ThAsTe (I4/mmm) | DFT (PBEsol) | resistivity at 300 K: 67.0 μΩ cm
Cu3ZrF13 (Cm) | r2SCAN meta-GGA | net magnetic moment: 0.00 μB per atom
ZrAsS (P4/nmm) | DFT (PBE) | density: 5.93 g/cm³ | energy above competing phases: 88 meV/atom | cohesive energy: 5.20 eV/atom | states at Fermi level: 0.44 per eV per atom
HgVCl3 (Cmcm), double counting: fixed, kelvin: 600 | PBEsol+DMFT at 600 K with a fixed double counting, paramagnetic | paramagnet's gap by DMFT: 0.0 eV | paramagnet's largest lasting local moment along one axis by DMFT: 2.6 μB | largest instantaneous local moment along one axis by DMFT: 2.82 μB
ZrMo2 (Fd-3m), in the ZrZn2 lattice | r2SCAN meta-GGA | density of states within about 0.2 eV of the Fermi level: 0.465 states/eV per atom
IrNbO2Cl4 (C2/m) | r2SCAN meta-GGA | electronic permittivity: 5.29
zinc-blende cadmium selenide (F-43m) | rSCAN | hole mass (harmonic mean over directions): 0.225 m_e [experiment: CdSe (P63mc): hole mass = 0.6 m_e]
Ca2Pb3Sn3 (P-4m2), -0.75% biaxial strain in the (001) plane | DFT (PBEsol) (remark: doubtful) | density of states within about 0.2 eV of the Fermi level: 0.431 states/eV per atom
TiGe2N4(0001) surface (P-3m1) | r2SCAN+rVV10 | surface ionization energy: 6.42 eV
SrFe2O2S2 (P-3m1) | r2SCAN meta-GGA | volume: 19.1 Å³ per atom
Nb5Te4 (I4/m) | r2SCAN+rVV10 | net magnetic moment: 0.00 μB per atom
SrSc2ZrS6 (P-31m), temperature: 300 | Boltzmann equation in PET-OMAD (on a structure that the potential relaxed and DFT didn't) | mean lattice thermal conductivity at 300 K by the Boltzmann equation in a learned potential: 3.20 W/(m K) | lattice thermal conductivity in its best direction at 300 K by the Boltzmann equation in a learned potential: 3.90 W/(m K) | lattice thermal conductivity in its worst direction at 300 K by the Boltzmann equation in a learned potential: 1.90 W/(m K) | ratio of the best direction's lattice thermal conductivity to the worst's at 300 K by the Boltzmann equation in a learned potential: 2.01 | mean lattice thermal conductivity with one isotope of each element at 300 K by the Boltzmann equation in a learned potential: 3.20 W/(m K) | mean width of the phonons, as a share of their frequency, at 300 K by the Boltzmann equation in a learned potential: 2.5 %
SrMg2Bi2 (P-3m1) | HSE06 hybrid DFT | theoretical band gap: 1.13 eV
bcc barium | DFT (PBEsol) | volume: 58.2 Å³ per atom [experiment: volume = 63.44 Å³/atom (300 K, diffraction)]
SnPtS4 (P2/m), sheet, 2 layers | SevenNet-l3i5+D3(BJ) (machine-learned potential) | cleavage energy: 0.44 J/m²
LaBeC5 (Amm2) | a learned potential, quasi-harmonic to first order, on a structure that the potential relaxed and DFT didn't | mean linear thermal expansion at 300 K by a learned potential: 4.9 10⁻⁶/K | mean linear thermal expansion from 300 to 1000 K by a learned potential: 6.1 10⁻⁶/K | mean Grüneisen parameter at 300 K by a learned potential: 0.92 | thermal pressure coefficient at 300 K by a learned potential: 1.72 MPa/K | thermal expansion along a at 300 K by a learned potential: 13.5 10⁻⁶/K | thermal expansion along b at 300 K by a learned potential: 1.6 10⁻⁶/K